r2SCAN+U shifted to the HSE06 gap predicts that rhombohedral Ge1 Lu2 Ni1 O6 (R$\bar{3}$) has an ordinary refractive index at 589 nm of 2.05 and a n$_c$(589 nm) of 2.00.

r2SCAN meta-GGA gives monoclinic B1 Fe6 P1 (C2) a J$_s$ of 1.98 T and a spin polarisation at the Fermi level of -46 %.

r2SCAN+U gives orthorhombic Ca1 Fe1 La1 O4 (C222$_1$) an occupation n_5d per La atom of 1.2, a La 5d-band center vs. VBM (occupied states) of -3.01 eV, an occupation n_4f per La atom of 0.2, a La 4f-band center vs. VBM (occupied states) of -2.14 eV, an occupation n_3d per Fe atom of 5.7 and a Fe 3d-band center vs. VBM (occupied states) of -5.57 eV.

r2SCAN+U predicts that rhombohedral Bi1 Fe1 O3 (R$\bar{3}$c) has an effective mass of holes in the a–b plane of 1.3 m0 and an effective hole mass along the crystallographic c axis of 4.4 m0.

HSE06 hybrid DFT gives C22H18CuEr2N2O18 (P-1, #2) (remark: 4f levels left out) a calculated band-gap energy of 4.12 eV.

r2SCAN meta-GGA gives orthorhombic Ni1 Pu2 Rb1 S4 (Cmcm) a mean Bader charge on rubidium atoms of 0.82 e, a mean Bader charge on nickel atoms of 0.47 e, a mean Bader charge on plutonium atoms of 1.76 e and a mean Bader charge on sulfur atoms of -1.20 e.

r2SCAN+rVV10 gives monoclinic C$_{10}$H$_8$Br$_2$CdN$_2$ (C2/c) a m$_h$ at 2° to [001] of 2.4 m0, a m*$_h$,b of 17 m0 and a m$_h$* (2° from a*) of 33 m0.

HSE06 hybrid DFT gives the (001) tetragonal Na4 Se4 Sn1 surface (P$\bar{4}$2$_1$c) (thickness t = 7.3 Å) a surface electron affinity χ of 3.66 eV.

r2SCAN+rVV10 gives cubic Ge3 Sc4 (I$\bar{4}$3d) a net spin moment of 0.00 Bohr magnetons per atom.

r2SCAN + spin-orbit coupling predicts that monoclinic Br4 Cs2 O2 U1 (P2$_1$/c) has a valence-band spin splitting of 0.00 meV, a valence-band spin-splitting constant of 0.00 eV Å, a conduction-band spin splitting of 0.00 meV and a coefficient α of the linear-in-k spin splitting in the conduction band of 0.00 eV Å.

r2SCAN+rVV10 predicts that monoclinic Pu1 Rb1 Se3 Tl1 (P2$_1$/m) has an E$_f$ of -1.31 eV/atom.

r2SCAN+rVV10 predicts that trigonal Cl6 Cs1 Sr1 Y1 (P312) has a ΔE$_{hull}$ of 62 meV/atom, an atomisation energy per atom of 4.35 eV/atom and a theoretical density of 2.63 g/cm³.

r2SCAN+rVV10 gives monoclinic K2 Np1 Pu2 S6 (C2/m) a VB1–VB2 splitting in the spin channel of the VBM of 0.03 eV.

DFT (PBEsol) gives tetragonal As4 Ga1 In5 P2 (P4mm) (pressurized to 4.5 GPa) a mean density of states in a window of roughly ±0.4 eV centred on E$_F$ of 0.454 states/eV per atom.

MACE-MPA-0+D3(BJ) (machine-learned potential) gives triclinic H4 In3 S4 Tl1 (P1) (remark: doubtful: it relaxed to a cell whose proportions differ from the given one's by over 8%) a bulk modulus B of 15 GPa.

r2SCAN+rVV10 predicts that the B1 CdO(100)/hexagonal WSe$_2$(0001) interface has a work of separation per unit area of 0.531 J m⁻², a smallest cross-interface atomic separation of 3.02 Å and a dipole potential step across the interface of 0.0631 eV.

HSE06 with r2SCAN's spin-orbit shift predicts that the Mg(OH)$_2$/PtSSe vdW heterojunction has a calculated energy gap of PtSSe of 2.11 eV and a calculated energy gap of Mg(OH)$_2$ of 4.69 eV.

r2SCAN+U gives monoclinic Co1 O6 Pd1 Y2 (P2$_1$/c) an Y RMS displacement per axis at 0 K of 0.036 Å, a Co RMS displacement per axis at 0 K of 0.038 Å, a Pd RMS displacement per axis at 0 K of 0.029 Å and an O RMS displacement per axis at 0 K of 0.055 Å.

r2SCAN meta-GGA gives orthorhombic Sc1 Se3 Y1 (Pnma) (300 K) an ω at 50% κ$_{ph}$ accumulation of 47 cm-1 and an ω at 90% κ$_{ph}$ accumulation of 166 cm-1.

r2SCAN+U predicts that monoclinic F5 Mo1 Pb1 (C2/c) has a Curie–Weiss θ of -25 K.

r2SCAN meta-GGA predicts that tetragonal Au4 Ba2 Ga3 In1 (P$\bar{4}$m2) has a D(E$_F$) with spin-orbit interaction of 0.53 per eV per atom.

HSEsol predicts that LaNi (Cmcm) has a unit-cell parameter a of 3.748 Å, a b of 10.906 Å and a lattice parameter c of 4.313 Å. As measured, it has a = 3.907, b = 10.81, c = 4.396 Å (on the paper's own axes).

HSE06 + spin-orbit coupling gives conduction electrons in orthorhombic Bi2 Cu1 S5 Sc1 (Cmc2$_1$) a Seebeck coefficient α for a doping density of 1e+18/cm³ at 300 K of -434 uV/K, a Seebeck coefficient α for a doping density of 1e+19/cm³ at 300 K of -243 uV/K, a Seebeck coefficient α for a doping density of 1e+20/cm³ at 300 K of -122 uV/K and a Seebeck coefficient α for a doping density of 1e+21/cm³ at 300 K of -41 uV/K.

TM predicts that CsUZrTe5 (Pmma) (+0.75% shear strain between [001] and [010]) (remark: doubtful) has a net spin moment of 0.23 Bohr magnetons per atom.

r2SCAN+rVV10 predicts that orthorhombic K2 Sn1 Sr1 Te4 (P2$_1$2$_1$2) has a net spin moment of 0.00 Bohr magnetons per atom.

rev-vdW-DF2 gives a slab cut parallel to the (001) plane of Al4 Mo1 Ti1 (film thickness ca. 12 Å, Miller indices {001} in the underlying tetragonal lattice, Nb substitution at the outermost Ti positions) a mean density of states in a window of roughly ±0.2 eV centred on E$_F$ of 0.713 states/eV per atom.

r2SCAN + spin-orbit coupling predicts that holes in GeP7 (P21/c) (remark: The undoped crystal's own electrons and holes change the coefficient by 10 μV/K or more up to 10¹⁹ per cm³ at 900 K, and the second set's often at heavier doping and lower temperature too. Those values hang on the gap, and on giving electrons and holes the same relaxation time. r2SCAN usually makes a gap too narrow. HSE06 gives these bands a gap of 1.12 eV) has a Seebeck coefficient α for a doping density of 1e+18/cm³ at 300 K of 452 uV/K, a Seebeck coefficient α for a doping density of 1e+19/cm³ at 300 K of 257 uV/K, a Seebeck coefficient α for a doping density of 1e+20/cm³ at 300 K of 94 uV/K and a Seebeck coefficient α for a doping density of 1e+21/cm³ at 300 K of 22 uV/K.

r2SCAN meta-GGA gives the (110) tetragonal Ba3 N2 O1 Zn1 surface (P4/mmm) (thickness t = 8.6 Å) a surface energy of 0.43 J m⁻².

PBEsol+U predicts that NiWSe4 (P2/c) has a mean density of states in a window of roughly ±0.4 eV centred on E$_F$ of 0.631 states/eV per atom.

MACE-MPA-0 (machine-learned potential) gives HgZn3Se2Te2 (R3m) (-1% uniaxial strain along [1-100]) a wavenumber of the lowest-lying optical phonon at the Brillouin zone centre (negative if imaginary) of 24.42 cm-1.

r2SCAN+U predicts that triclinic Mg1 Na4 Ni4 O10 (P1) has an effective density of states in the valence band at 300 K of 5.8e+20 cm^-3, a VB1–VB2 splitting in the spin channel of the VBM of 0.12 eV and an energy offset to the valence-band maximum of the other spin channel of 0.84 eV.

r2SCAN meta-GGA predicts that rhombohedral Ag6 Ga1 (R$\bar{3}$) has an occupation n_4d per Ag atom of 9.9, a mean energy of the filled silver 4d states measured from the Fermi level of -4.84 eV, an occupation n_4s per Ga atom of 1.4, a mean energy of the filled gallium 4s states measured from the Fermi level of -6.36 eV, an occupation n_4p per Ga atom of 2.5 and a mean energy of the filled gallium 4p states measured from the Fermi level of -3.53 eV.